DFT results

r²SCAN gives FeCo2 (I4/mmm) an unscreened plasma energy of the conduction electrons of 7.17 eV, a lowest bare plasma energy over all polarisations of 6.58 eV, a position of the lowest plasmon resonance of 12.02 eV, a plasmonic FOM (−Re ε/Im ε) at 633 nm of 0.25, a solar absorptance of an opaque sample of 33 % and a visible light transmittance of a 10 nm film of 17 %.
r2SCAN + spin-orbit coupling predicts that electron transport in Ge2OF2 (C2/m) has a Seebeck coefficient at 300 K and a carrier concentration of 1e+18 cm⁻³ of -630 μV/K, a Seebeck coefficient at 300 K and a carrier concentration of 1e+19 cm⁻³ of -433 μV/K, a Seebeck coefficient at 300 K and a carrier concentration of 1e+20 cm⁻³ of -243 μV/K and a Seebeck coefficient at 300 K and a carrier concentration of 1e+21 cm⁻³ of -98 μV/K.
r2SCAN+rVV10 predicts that Na2PoCl6 (Pnnm) has an average Bader charge of Na of 0.88 e, an average Bader charge of Po of 2.03 e and an average Bader charge of Cl of -0.63 e.
HSE gives C15H11BrN2O (P-1) a theoretical Eg of 3.73 eV.
GGA-PBEsol gives ZrIn3 (Fmmm) a volume of 21.8 Å3/atom.
r²SCAN predicts that TiCrC2 (P6_3/mmc) has a Ti 3d partial density of states at the Fermi level per eV per Ti atom of 0.11, a Cr 3d partial density of states at the Fermi level per eV per Cr atom of 0.16 and a C 2p partial density of states at the Fermi level per eV per C atom of 0.028.
HSE predicts that Re substituting for Cu (site 1 of 2) in kesterite Cu2ZnSnSe4 (I-4) (1 in 10) (remark: doubtful: it includes the strain energy of another functional's geometry) has an energy of substitution of 4.38 eV.
HSE06 + spin-orbit coupling gives electron transport in In3AlP4 (P-43m) a Seebeck coefficient at 300 K and a carrier concentration of 1e+18 cm⁻³ of -244 μV/K, a Seebeck coefficient at 300 K and a carrier concentration of 1e+19 cm⁻³ of -88 μV/K and a Seebeck coefficient at 300 K and a carrier concentration of 1e+20 cm⁻³ of -31 μV/K.
HSE06 + spin-orbit coupling gives electrons in Cd4Te3Se (Pmm2) a highest power factor normalised by the relaxation time at 300 K of 1.2 ×10¹⁰ W/(m K² s), a highest power factor normalised by the relaxation time at 600 K of 3.4 ×10¹⁰ W/(m K² s) and a highest power factor normalised by the relaxation time at 900 K of 6.1 ×10¹⁰ W/(m K² s).
r²SCAN gives Sc5Au2Sb (I4/mcm) an electron population outside the atomic regions per formula unit of 0.26.
r²SCAN predicts that La3MnAlS7 (P6_3) has an average linear CTE at 1000 K of 11.5 ppm/K and an average linear CTE at 1300 K of 11.6 ppm/K.
HSE gives a neutral As-on-B antisite defect (As_B) (site 3 of 4) in B3P2As (Pmm2) (24-atom cell, from the pure elements) (remark: doubtful: it includes the strain energy of another functional's geometry) a ΔEf of 4.57 eV.
GGA-PBEsol gives cubic double perovskite strontium aluminum niobate (-1.5% biaxial strain in the (001) plane) (remark: doubtful) a mh* (harmonic average over directions) of 1.140 m0.
HSE gives Na2MgH4 (I4/mmm) (remark: doubtful) a me* of 0.57 m0.
When Cr3Si (Pm-3n) is measured, the volume is 11.81 Å³/atom (diffraction). r²SCAN gives Cr3Si (trichromium silicide) (Pm-3n) a volume of 11.5 Å3/atom.
r²SCAN gives Pr5GeSi2 (I4/mcm) a volume of 27.6 Å3/atom.
r²SCAN predicts that MgThSe3 (Cmcm) has an E_above_hull of 10 meV per atom, an energy of cohesion of 4.86 eV/atom, a volumetric mass density of 6.68 g cm⁻³ and a formation enthalpy with spin-orbit coupling of -1.808 eV/atom.
r²SCAN gives the (21-34) surface of La3BiO6 (R-3) (ending in LaO2 over La, from the bulk band edges) an E_vac − E_VBM of 3.71 eV.
PET-MAD-S 1.6 (machine-learned potential) predicts that LiNaBi2Se4 (P2/m) has a Voigt–Reuss–Hill shear modulus of 23.46 GPa, a VRH-averaged elastic modulus E of 57.94 GPa, a Hill-averaged Poisson ratio of 0.235, a polycrystalline longitudinal sound velocity of 3.314 km s⁻¹, a speed of sound (shear waves, polycrystal) of 1.951 km s⁻¹ and a Debye temperature ΘD from the average sound velocity of 218.1 K.
r2SCAN+rVV10 gives Nb3SeBr7 (P3m1) a splitting of the top two valence bands of 0.00 eV.
r²SCAN predicts that NaMgBi (Pbca) has a bulk modulus of 31 GPa.
r²SCAN gives Y2Pt4AgGe3 (P-4m2) an Y 4d partial density of states at the Fermi level per eV per Y atom of 0.89, a Pt 5d partial density of states at the Fermi level per eV per Pt atom of 0.57, an Ag 4d partial density of states at the Fermi level per eV per Ag atom of 0.11, a Ge 4s partial density of states at the Fermi level per eV per Ge atom of 0.036 and a Ge 4p partial density of states at the Fermi level per eV per Ge atom of 0.65.
r2SCAN shifted to the HSE06 gap gives RbNaGa2H8 (R-3) a direct absorption onset at α = 1 μm⁻¹ of 6.57 eV, a theoretical onset–gap separation (E_onset − E_gap) of 0.27 eV, a direct absorption onset at α = 10 μm⁻¹ of 6.67 eV, a direct contribution to the absorption coefficient at 589 nm of 0.00 per μm and an ideal solar cell efficiency for a 0.5 μm thick absorber with direct absorption only of 0.0 %.
r²SCAN predicts that Na2CdF6 (Fm-3m) has a lowest q = 0 optical phonon frequency ν_opt (minus sign if imaginary) of -119.2 cm-1.
r²SCAN gives SmOCl (P4/nmm) an in-plane (ab) electron effective mass of 0.46 m0 and an electron effective mass along c of 0.70 m0.
r2SCAN+rVV10 predicts that SrSnS2 (Pmn2_1) has a Vzz(Sr) of 2.27 ×10²¹ V/m², a Sr-site field-gradient asymmetry parameter of 0.60, a Sr quadrupolar coupling constant CQ (absolute value) of 16.7 MHz, a Sr NQR frequency ν_NQR (highest line) of 2.71 MHz, a Vzz(Sn) of 6.78 ×10²¹ V/m² and a Sn-site field-gradient asymmetry parameter of 0.43.
r²SCAN gives NaPd3O4 (Pm-3n) a lightness (L*) of 69, an a* coordinate in CIELAB color space of -4, a CIELAB b* of 5 and a CIE 1976 a,b chroma of 6.
r²SCAN predicts that Ag3TeSe (R32) has a bulk modulus of 52 GPa.
HSE gives a Mg substitutional on Al (Mg_Al) in amorphous aluminum-oxygen (40 at.% Al and 60 at.% O) (remark: this method missed its lab check; a learned potential made the glass; only 3 of 6 sites gave a value) a σ of the vertical level E − EV over sites, q = 0 → -1 of 0.40 eV.
r2SCAN+U predicts that SrAg2CuF6 (P2_1/c) has an E_above_hull of 70 meV per atom and a volumetric mass density of 5.45 g cm⁻³.
r2SCAN+rVV10 gives C5H5NO5S (P212121) a splitting of the top two valence bands of 0.00 eV.